{"formula": "GaGeIr2O8 (100) surface", "sg": "Immm, no. 71", "xc": "r²SCAN", "work function Φ [eV]": 6.37}
{"formula": "Ti4BBi2", "sg": "I4/m", "xc": "r²SCAN", "principal component of the electric field gradient at the boron site [×10²¹ V/m²]": 0.32, "η of the EFG at B": 0.15, "B quadrupolar coupling constant C_Q (absolute value) [MHz]": 0.316, "highest ν_NQR(B) [MHz]": 0.159, "principal component of the electric field gradient at the bismuth site [×10²¹ V/m²]": -19.0, "η of the EFG at Bi": 0.51}
{"formula": "B2 ScPt", "xc": "HSE", "cell volume per atom [Å³ per atom]": 17.8, "experiment": "volume 17.45 Å³/atom (diffraction)"}
{"formula": "SrCaS2", "sg": "P63/mmc, no. 194", "xc": "r²SCAN+rVV10 shifted to the HSE06 gap", "long-wavelength refractive index": 2.12, "ε_∞": 4.48, "589 nm refractive index": 2.20, "birefringence in the long-wavelength limit": 0.037, "optical birefringence at 589 nm": 0.049, "Abbe value": 19}